{"compound": "AlB2-type NbB2", "space_group": "P6/mmm", "system": "at 6 GPa", "method": "r2SCAN meta-GGA", "phonon-induced electrical resistivity parallel to the basal plane at 300 K [μΩ·cm]": 8.820, "c-axis electron-phonon resistivity at 300 K [μΩ·cm]": 8.664, "e-ph coupling constant": 0.751, "conduction-electron mean free path at 300 K [nm]": 7.453, "experiment": "NbB2 (AlB2 type, P6/mmm) at ambient pressure: resistivity 32 μΩ cm (298 K); NbB2 (P6/mmm) at ambient pressure: electron–phonon coupling constant 0.36 (polycrystal, by McMillan's formula, McMillan formula from calorimetric Tc and Debye temperature)"}